Computed values

CaWO4 (space group I41/a) by DFT-PBEsol => coefficient of linear expansion at 300 K averaged over the three principal axes 10.70 10⁻⁶/K, average Grüneisen parameter at 300 K 1.065, C$_{p}$ at 300 K 114.66 J/(mol K), entropy (298.15 K) 129.90 J/(mol K); vs experimental value: linear thermal expansion coefficient = 14.1 10⁻⁶/K (scheelite, polycrystal, 298 to 1123 K, dilatometry), Grüneisen parameter = 1.248 (tetragonal, 293 K, Hill average of measured adiabatic single-crystal elastic constants), heat capacity = 114.1 J/(mol K) (single crystal, 298.15 K, adiabatic calorimetry), standard entropy = 126.4 J/(mol K) (single crystal, 298 K)
Cs-K-Bi compound Cs$_{2}$KBi (space group #194), temperature: 600 by PET-OMat, anharmonic (SCPH), on a structure that the potential relaxed and DFT didn't => vibrational entropy at 600 K from SCPH with a machine-learning potential 320.0 J/(mol K), dynamical stabilization temperature (SCPH, machine-learned potential) 0.0 K, MLIP-based SCPH anharmonicity σ at T = 600 K excluding zero-point fluctuations 0.50